Calculated properties

With r²SCAN, we obtain for Gd3Cu2Ge4 (C2/m) a Gd 5d partial density of states at the Fermi level per eV per Gd atom of 0.52, a Gd 4f partial density of states at the Fermi level per eV per Gd atom of 0.021, a Cu 3d partial density of states at the Fermi level per eV per Cu atom of 0.069, a Ge 4s partial density of states at the Fermi level per eV per Ge atom of 0.021 and a Ge 4p partial density of states at the Fermi level per eV per Ge atom of 0.14.
With r2SCAN+rVV10, we obtain for TaB2(10-11) (P6/mmm) on Cu3Al(021) (Pmmn) an ideal work of separation of 2.82 J m⁻², a shortest interatomic distance across the interface of 2.10 Å and a ΔΦ (TaB2 relative to Cu3Al) of -0.308 eV.
With r²SCAN, we obtain for Ta4C2PS (P-6m2) a modulus of rigidity of 121 GPa, a Young's modulus of 309 GPa, a lateral contraction ratio ν of 0.27, a density of 12.4 g cm⁻³, a bulk modulus under hydrostatic loading of 227 GPa and a universal anisotropic index of 0.15.
Calculations on the TiVO4(010) surface (#12) (TiVO4 termination above TiVO4, from the bulk band edges) with r2SCAN+U yield a CBM depth below vacuum of 4.60 eV.
With r2SCAN+rVV10, we obtain for amorphous Ag21Sb7S72 (remark: a learned potential made the glass) a harmonic heat capacity at 500 K of 0.443 J g⁻¹ K⁻¹ and a harmonic heat capacity at 600 K of 0.448 J g⁻¹ K⁻¹.
With r2SCAN+rVV10 with HSE06 band edges, we obtain for an In vacancy (VIn) in Ba2BiInSe5 (#36) (in the growth that favours it most) (remark: further charges may be stable) a formation energy with the Fermi level at midgap of 1.25 eV.
Calculations on In on Cd's site in CdZn4O5 (I-4m2) (in the growth that favours it most) with r2SCAN with HSE06 band edges yield a formation energy in the +1 charge state with the Fermi level at the valence band maximum of -1.85 eV and a formation energy in the 0 charge state with the Fermi level at the valence band maximum of 0.01 eV.
Calculations on Na2PtTe2 (#36) with r2SCAN+SOC yield a valence-band spin-splitting energy of 37 meV, a k-linear spin-splitting coefficient of the valence band of 0.31 eV Å and an energy separation of the spin-split conduction bands of 16 meV.
Calculations on Fe2Pd(P2O7)2 (#14) with r2SCAN+U shifted to the HSE06 gap yield an index of refraction along b at a wavelength of 589 nm of 1.77, a refractive index at 589 nm for light polarized at 10° to a of 1.77 and a 589 nm refractive index for polarization 11° off the c-axis of 1.81.
With HSE, we obtain for CuI(100) (F-43m) grown on InP(100) (F-43m), lattice match 2 (remark: not checked against measurements) a valence band offset of CuI with respect to InP of 0.88 eV and a conduction band offset of CuI with respect to InP of 2.04 eV.
Calculations on Mg4Pt3AuGa2 (C2) with GGA-PBEsol (remark: without LO-TO splitting) yield a maximum zone-center phonon frequency (no LO-TO splitting) of 293 cm-1.
With r2SCAN+rVV10, we obtain for P-6m2 NbN(10-10) on Fm-3m KH(100), fit 2 a shortest interatomic distance across the interface of 2.96 Å and an interface dipole Δ of 1.59 eV.
With r2SCAN+U, we obtain for TaV2O6 (P1) a bulk modulus B of 157 GPa.
With r²SCAN, we obtain for Pd14PtAg (#38) a N(EF) of 1.22 per eV per atom.
Calculations on monoclinic neodymium aluminium borate (#15) with HSE (remark: 4f levels left out) yield a theoretical bandgap energy of 6.90 eV.
Calculations on CaGd4O7 (#12) (temperature: 300) with Boltzmann equation in r2SCAN (remark: without scattering by spins) yield an average lattice thermal conductivity at 300 K (r2SCAN) of 4 W/(m·K), a lattice thermal conductivity along the least conductive direction at 300 K (BTE, r2SCAN) of 3.22 W/(m·K) and a lattice thermal conductivity anisotropy ratio κ_max/κ_min at 300 K (BTE, r2SCAN) of 1.60.
As measured, MgNb2O6 (Pbcn) has a formation enthalpy of -2576 kJ/mol (powder, DSC heat of reaction of MgO with Nb2O5). With r²SCAN, we obtain for magnesium metaniobate (#136) a formation enthalpy of -2.97 eV/atom.
Calculations on the O 1s core level of Ca3CuRhO6 (C2/c) (reference: IrO2, in space group 136) with r²SCAN yield an initial-state CLS of -2.07 eV.
Calculations on GaAs(110) (F-43m) grown on Ga2AsP(112) (P-4m2) [zincblende (110)], lattice match 2 with r2SCAN+rVV10 with HSE06 band edges (remark: not checked against measurements) yield a valence band offset of GaAs with respect to Ga2AsP of 0.23 eV and a conduction band offset of GaAs with respect to Ga2AsP of -0.23 eV.
As measured, Cu2FeSiS4 (Pmn21) has a Néel temperature of 14 K (from the magnetic susceptibility, on a powder) and a Curie-Weiss temperature of -19.5 K (from the magnetic susceptibility, on a polycrystal). Calculations on Cu2FeSiS4 (I-42m) with r²SCAN yield a critical temperature for antiferromagnetic order of 15 K, a mean-field estimate of the ordering temperature of 33 K and a Weiss temperature of -60 K.
Calculations on iron germanium telluride (#194) with r2SCAN+rVV10 yield a colour parameter L* of 76, a CIELAB a* of -7, a yellowness (b*) of 9 and a CIELAB chroma C* of 12.
Calculations on Sn migration by the interstitial mechanism in HfO2 (monoclinic, charge 0) with RPA+ on HSE06's orbitals (remark: this method missed its lab check) yield a [1 0 1] migration barrier of 2.27 eV.
With r²SCAN, we obtain for NbNi3 on 3C-SiC(110) an interfacial energy σ of 1.67 J m⁻².
With r²SCAN, we obtain for Y2AlTe2Cl5 (C2/m) a density of 3.18 g cm⁻³, a formation energy ΔEcp relative to the most competing phases of 12 meV/atom and a cohesive energy per atom of 4.31 eV/atom.